Simulation summary

- ordered Hg0.5Cd0.5C2N2S2 in I-4, +3% axial strain along [100] at fixed cross-section: PBEsol (remark: without LO-TO splitting) highest-frequency Γ mode without LO–TO splitting 2161 1/cm [measured: unstrained Hg0.5Cd0.5C2N2S2 (I-4): highest zone-centre phonon = 2120 cm⁻¹ (FTIR absorption)]
- BaGa2O4 (barium gallate) in P21: HSE06 (remark: without LO-TO splitting) highest-frequency Γ mode without LO–TO splitting 799 1/cm
- MgInAlO4 in P4122: r2SCAN (remark: without LO-TO splitting) highest-frequency Γ mode without LO–TO splitting 750 1/cm
- Rb2HfBr6 in I4/m: PET-OMat-S (machine-learned potential) (remark: without LO-TO splitting) highest-frequency Γ mode without LO–TO splitting 192 1/cm
- CuMnO3 in P-1: r2SCAN+U (remark: without LO-TO splitting) highest-frequency Γ mode without LO–TO splitting 690 1/cm
- Pd5Ni in P4/mmm: PBEsol (remark: without LO-TO splitting) highest-frequency Γ mode without LO–TO splitting 246 1/cm
- Sc2ZnTiO6 in R-3: HSE06 (remark: without LO-TO splitting) highest-frequency Γ mode without LO–TO splitting 726 1/cm
- MoNiP8 in P-31c: r2SCAN (remark: without LO-TO splitting) highest-frequency Γ mode without LO–TO splitting 453 1/cm
- Ga4GeSe4 in I-4: r2SCANh (remark: without LO-TO splitting) highest-frequency Γ mode without LO–TO splitting 292 1/cm
- Sc2Ru3Co in R-3m: PET-OMat-S (machine-learned potential) (remark: without LO-TO splitting) highest-frequency Γ mode without LO–TO splitting 301 1/cm
- SrTe (strontium telluride) in P63/mmc: r2SCAN (remark: without LO-TO splitting) highest-frequency Γ mode without LO–TO splitting 165 1/cm
- ScPaSe4 in R-3m: r2SCANh (remark: without LO-TO splitting) highest-frequency Γ mode without LO–TO splitting 185 1/cm